{"formula": "1:2 ordered perovskite barium magnesium niobate", "xc": "DFT (r2SCAN)", "elongation of the crystal's equilibrium form": 1, "flatness of the crystal's equilibrium form": 1.27, "Wulff area fraction of the main facet family [%]": 53, "mean specific surface energy of the Wulff polyhedron [J m-2]": 1.05, "E_f of a 5 nm nanoparticle [eV/atom]": -3.100, "equilibrium crystal shape (ECS) sphericity Ψ": 0.93}
{"formula": "rhombohedral BiTlF6", "sg": "R-3", "case": "substitutional Pb impurity at the Bi site, 1 in 4", "xc": "DFT (PBEsol)", "remark": "doubtful: it relaxed to a cell whose proportions differ from the given one's by over 8%", "substitutional energy [eV]": 1.74}
{"formula": "Tl2Pb2TeO6", "sg": "C2/m", "xc": "r2SCAN shifted to the HSE06 gap", "computed blueshift of the absorption onset from the bandgap [eV]": 0.55, "direct-transition absorption onset at α = 10 × 10⁴ cm⁻¹ [eV]": 3.36, "α_direct at λ = 589 nm [per μm]": 0.00, "ideal PCE at 0.5 μm absorber thickness (direct transitions only) [%]": 3.1}
{"formula": "monoclinic Sc4Zn2Ga5", "sg": "P2/m", "xc": "DFT (r2SCAN)", "intensity reflection coefficient at 450 nm [%]": 49, "intensity reflection coefficient at 550 nm [%]": 48, "intensity reflection coefficient at 633 nm [%]": 49, "intensity reflection coefficient at 650 nm [%]": 50}
{"formula": "monoclinic Nb10ZnAl4", "sg": "P2/m", "case": "(001) surface plane", "xc": "DFT (r2SCAN)", "E_surf [J m-2]": 2.36}
{"formula": "monoclinic zirconium oxide (ZrO2)", "sg": "C2/m", "expt.": "ZrO2 (phase not stated): static permittivity 25 (gate dielectric)", "xc": "DFT (r2SCAN)", "static relative permittivity": 15.9}
{"formula": "Na4MnO4", "sg": "P-421c", "xc": "r2SCAN+U", "formation energy [eV/atom]": -1.66}
{"formula": "hexagonal HfSe", "sg": "P-6m2", "xc": "DFT (r2SCAN)", "formation energy [eV/atom]": -1.35}
{"formula": "orthorhombic Sr5P4", "sg": "Cmce", "xc": "r2SCAN+rVV10", "frequency of the highest phonon mode [cm⁻¹]": 376, "mean phonon frequency [cm⁻¹]": 156, "T_D derived from the average phonon frequency [K]": 300, "width of the widest forbidden frequency range between phonon bands [cm⁻¹]": 94, "zero-point energy [meV per atom]": 29.0, "constant-volume specific heat (Cv, 298 K) [kJ/(kg K)]": 0.378}
{"formula": "Li2O", "sg": "Fm-3m", "case": "-4.5% biaxial strain in the (110) plane", "expt.": "unstrained Li2O (Fm-3m): optical gap 6.6 eV (optical absorption)", "xc": "DD-r2SCANH", "computed energy band gap [eV]": 8.59}
{"formula": "tetragonal Sc5CuZn4", "sg": "P4/mmm", "xc": "DFT (r2SCAN)", "free-carrier plasma energy without interband screening [eV]": 4.37, "smallest principal value of unscreened ħω_p [eV]": 3.90, "lowest volume plasmon energy E_p [eV]": 13.33, "solar absorptance of an opaque sample [%]": 48, "daylight transmittance of a 10 nm film [%]": 32, "width of the hyperbolic region [eV]": 0.00}
{"formula": "orthorhombic Co5NiIr6", "sg": "Immm", "xc": "DFT (r2SCAN)", "formation energy [eV/atom]": 0.06}
{"formula": "RuO4", "sg": "C2/c", "case": "Ru 3d core level, reference: ruthenium, in space group 194", "xc": "DFT (r2SCAN)", "BE relative to the VBM [eV]": 284.20, "XPS chemical shift [eV]": 4.20, "initial-state contribution to the core-level shift [eV]": 1.92, "screening contribution to ΔE_B [eV]": 2.28}
{"formula": "CoMoF6", "sg": "R-3", "case": "(01-12) surface, ending in half a plane of F over 2 F and CoMo, from the bulk band edges", "xc": "hybrid DFT (HSE06)", "E_vac − E_VBM [eV]": 7.76}
{"formula": "monoclinic Ca8Rh2Ag", "sg": "Cm", "xc": "DFT (r2SCAN)", "electric field gradient V_zz at Rh [×10²¹ V/m²]": -4.65, "asymmetry parameter of the electric field gradient at Rh": 0.14, "electric field gradient V_zz at Ag [×10²¹ V/m²]": -5.70, "asymmetry parameter of the electric field gradient at Ag": 0.77}
{"formula": "Pt3S2Te3Se", "case": "free-standing 2D crystal", "xc": "hybrid DFT (HSE06)", "remark": "doubtful", "E_vac − E_VBM [eV]": 5.32}